DFT results

orthorhombic CsRbMgH4 in Cmcm, #63 was studied in PET-OMat-S (machine-learned potential), where its bulk modulus B_0 equals 17 GPa. Within r2SCAN+rVV10, orthorhombic Y5Si2Sb2 in Cmce, #64 is found to have a Sb 5p electron count per atom (filled states) of 3.9 and a mean energy of the filled antimony 5p states measured from the Fermi level of -2.91 eV. Within DFT (r2SCAN), tetragonal VFe2Rh in P4/mmm, #123 is found to have an elastic shear modulus of 54.2 GPa, an E of 148 GPa, a Poisson's ratio of 0.36, a calculated density of 8.60 g cm⁻³, a bulk modulus of 179 GPa and an elastic anisotropy index Aᵁ of 2.6. CoPd3Se8 in C2/m was studied in r2SCAN+rVV10, where its heat of formation equals -0.3 eV atom⁻¹. Within r2SCAN+rVV10, orthorhombic ordered SbTe0.5S2.5 in Cmcm, #63 is found to have a hole DOS mass m_dh of 1.4 m_e, a valence band effective density of states N_v at 300 K of 4.2e+19 per cm³ and an energy separation ΔE to the next valence band of 0.00 eV. CaNb2O(P4O13)(P2O7) in C2/m was studied in hybrid DFT (HSE06), where its electronic part of the relative permittivity (ε_el) equals 2.71, its index of refraction (n) equals 1.65, its birefringence magnitude equals 0.042, its sub-gap reflectivity R equals 0.060 and its electronic polarisability equals 38.0 Å³ per formula unit. D022 TaPd3 in I4/mmm (at 600 K) was studied in DFT (r2SCAN) (remark: metallic, and in good metals electrons carry most of the heat; by r2SCAN, their part is 74 W/(m K) at 300 K; the lattice part leaves out scattering by electrons, so may be too high), where its κ_L,a equals 5.2 W/(m·K), its lattice thermal conductivity along [010] equals 5.2 W/(m·K) and its phonon thermal conductivity parallel to c equals 4.5 W/(m·K). Within r2SCAN with spin–orbit coupling, orthorhombic SrCaSn in Pnma, #62 (remark: The undoped crystal's own electrons and holes change the coefficient by 10 μV/K or more up to 10¹⁸ per cm³ at 600 K and up to 10¹⁹ at 900 K, and the second set's often at heavier doping and lower temperature too. Those values, of which some even have their sign reversed, hang on the gap, and on giving electrons and holes the same relaxation time. r2SCAN usually makes a gap too narrow. HSE06 gives these bands a gap of 0.64 eV) is found to have a Seebeck coefficient S_c of the undoped material at 300 K of -603 μV/K, a Seebeck coefficient S_c of the undoped material at 600 K of -468 μV/K and a Seebeck coefficient S_c of the undoped material at 900 K of -409 μV/K. Within DFT (r2SCAN), Pd3PtGa4 in R3 is found to have a heat of formation of -0.7 eV atom⁻¹. wulfenite (PbMoO4) in I41/a, #88 was studied in rev-vdW-DF2, where its elastic tensor component C33 equals 93.6 GPa, its elastic tensor component C44 equals 26.6 GPa and its elastic tensor component C66 equals 39.8 GPa. When it is measured, the C33 is 92 GPa (ultrasound velocities), the C44 is 26.7 GPa (wulfenite, 298 K) and the C66 is 35.4 GPa (experiment of Gabrielyan 1975). Within the study of doping limits (r2SCAN, against HSE06's band edges), tetragonal AgZn2BO4 in I-42m, #121 is found to have a CBM energy minus n-type Fermi-level pinning energy of 1.20 eV and an E_F − E_V at the p-type doping limit of 0.21 eV. Cs2CdMgI2Br4 in I4/mmm was studied in hybrid DFT (HSE06), where its calculated bandgap equals 2.2 eV.